Computed values

Crystal; Symmetry; System; Theory; Remark; Result; lab value
SrHg2Sn2; C2/m, no. 12; -; r2SCAN + SOC; The undoped crystal's own electrons and holes change the coefficient by 10 μV/K or more up to 10²¹ per cm³ at 300 K, up to 10²¹ at 600 K and up to 10²¹ at 900 K, and the second set's often at heavier doping and lower temperature too. Those values, of which some even have their sign reversed, hang on the overlap, and on giving electrons and holes the same relaxation time. r2SCAN can close a real gap; "undoped conductivity over relaxation time (300 K) 140 ×10¹⁸ per Ω m s; undoped conductivity over relaxation time (600 K) 140 ×10¹⁸ per Ω m s; undoped conductivity over relaxation time (900 K) 140 ×10¹⁸ per Ω m s"; -
Hf2CBi; P6_3/mmc, no. 194; -; the Boltzmann equation for a metal (on r2SCAN's electron-phonon coupling, with PBEsol's spin-orbit correction); -; "mean free path of electrons at 300 K in r2SCAN, with any correction for spin-orbit coupling 6.0 nm; phonon-limited resistivity at 300 K 22.42 μΩ cm; resistivity at 300 K of a square wire 8 nm wide in r2SCAN, with any correction for spin-orbit coupling 25.3 μΩ cm; Drude lifetime of the electrons at 300 K in r2SCAN, with any correction for spin-orbit coupling 7.8 fs; ratio of the highest to the lowest resistivity by direction in r2SCAN, with any correction for spin-orbit coupling 3.82; phonon-limited resistivity at 300 K along the best direction in r2SCAN, with any correction for spin-orbit coupling 16.91 μΩ cm"; -
WGe2; I4/mmm, no. 139; -; hybrid DFT (HSE06); -; computed band gap 0.00 eV; -
Ra3Tc2O8; R-3m, no. 166; -; DFT (r2SCAN); -; "hole mass (in the ab plane) 7.4 m_e; hole mass (along c) 18 m_e"; -
MgIn2P2; P6_3/mmc, no. 194; -; DFT (r2SCAN); -; density of states within about 0.2 eV of the Fermi level 0.035 states/eV per atom; -
fcc Pd; -; +0.75% isotropic strain within the (111) plane; optB86b-vdW; -; volume 15.0 Å³ per atom; unstrained Pd (Fm-3m): volume = 14.71 Å³/atom (diffraction)
Zr3Ga2; P4/mbm, no. 127; -; DFT (r2SCAN); -; "plasma frequency 2.26 eV; rms Fermi velocity 2.47 ×10⁵ m/s; resistivity times mean free path 25.2 ×10⁻¹⁶ Ω m²; lowest plasma frequency 2.06 eV; highest plasma frequency 2.36 eV; resistivity times mean free path along best axis 22.9 ×10⁻¹⁶ Ω m²"; -
LaAg2Al2; I4/mmm; -; DFT (PBEsol); -; volume 20.9 Å³ per atom; -